First-principles data

## TiPtGa [P63/mmc], (10-10) surface, ending in PtGa over 2 Ti
DFT-r2SCAN results
work function Φ: 5.1 eV

## CuHg8As8P7 [Cm, No. 8]
r2SCAN+rVV10 results
shear modulus G: 12 GPa
E-modulus: 32 GPa

## AuSiP [R3m], at 300 K
DFT-r2SCAN results
phonon frequency at which cumulative κ_lat reaches 50% of the total: 95 cm-1
phonon frequency at which cumulative κ_lat reaches 90% of the total: 210 cm-1

## NaYS2 (sodium yttrium sulfide) [R-3m, No. 166]
DFT-HSE06 results
calculated E_gap: 3.3 eV
expt.: NaYS2 (R-3m): band gap = 4.01 eV (doped, band edge in photoluminescence excitation)